crystal	space group	functional	remark	result	measured
alpha-CsSO$_{2}$F	-	r2SCAN	without LO-TO splitting	highest Γ-point phonon frequency 1182 cm^-1	-
Ti$_{2}$TaGe$_{6}$	C222	r2SCAN	-	volume-normalised absorption cross-section of a small spherical particle in water over 400–700 nm 9.4 μm²/μm³; volume-normalised absorption cross-section of a small spherical particle in water over 700–1350 nm 4.0 μm²/μm³	-
C6H8N2	P21/c	r2SCAN+rVV10	-	average volume per atom 8 Å^3/atom	volume = 9.28 Å³/atom (183 K, diffraction)
Tl$_{2}$BaPaF$_{8}$	I$\bar{4}$m2	r2SCAN	-	magnetic moment at the Pa site 0.83 μ_B	-